- Li8N2Se [I41md]: r2SCAN energy above hull 0.0 meV/atom, cohesive energy 2.96 eV/atom, density 2.21 g/cm³
- Li8Nb2O9 [P-1]: r2SCAN electron Frohlich coupling 4.43, electron polaron binding 393 meV, mean longitudinal polar phonon 82 meV
- Be2MgTe3 [Cc, monoclinic]: AMSET without the carriers' screening of phonons (r²SCAN's bands fitted to HSE06's, with spin-orbit coupling) mobility of holes at 600 K by AMSET 38 cm²/(V s), peak power factor with holes at 600 K by AMSET 13.2 μW/(cm K²), Seebeck coefficient with 10¹⁹ holes per cm³ at 600 K by AMSET 366 μV/K, peak figure of merit with holes at 600 K for an assumed lattice 0.53, mobility of holes at 600 K by AMSET along the second-best axis 33 cm²/(V s), rate at which polar phonons scatter holes in the pure crystal at 600 K 75.7 per ps
- ScCuNa2F7 [Pnma, orthorhombic]: r2SCAN vibrational free energy (50 K) 48 meV/atom, vibrational free energy (100 K) 46 meV/atom, vibrational free energy (200 K) 33 meV/atom, vibrational free energy (298 K) 12 meV/atom, vibrational free energy (600 K) -95 meV/atom, vibrational free energy (1000 K) -293 meV/atom
- SrNiSe2O8 [R-3, rhombohedral]: r²SCAN+U elastic constant (C15) -1.8 GPa
- TcP3 [Pnma]: r2SCAN electron density of states mass 2.8 m_e, effective density of conduction states at 300 K 1.2e+20 per cm³, distance to the next conduction band 0.04 eV, hole mass 1.0 m_e, hole density of states mass 1.4 m_e, effective density of valence states at 300 K 4.1e+19 per cm³
- WRuO4 [Cmmm, orthorhombic], SL with (m, n) = (1, 1): r2SCAN elastic Debye temperature 518.5 K
- WSCl4 [P-1], at 1 GPa: rVV10 volume 24.2 Å³ per atom [lab value: WSCl4 (P-1) at ambient pressure: volume = 26.27 Å³/atom (diffraction)]
- Cs2OsO2Cl4 [I4/mmm], 189Os Mössbauer spectrum: r²SCAN+rVV10 isomer shift against a source of ¹⁸⁹Ir (Os) -0.51 mm/s
- AgCuCdGeSe4 [I-4]: PBEsol bulk modulus 61 GPa
- PuRa6O8 [Fm-3m, cubic]: r²SCAN+U magnetisation 0.13 T
- Fe2VTaSb2 [Pm, monoclinic]: r2SCAN net moment 0.00 μB per atom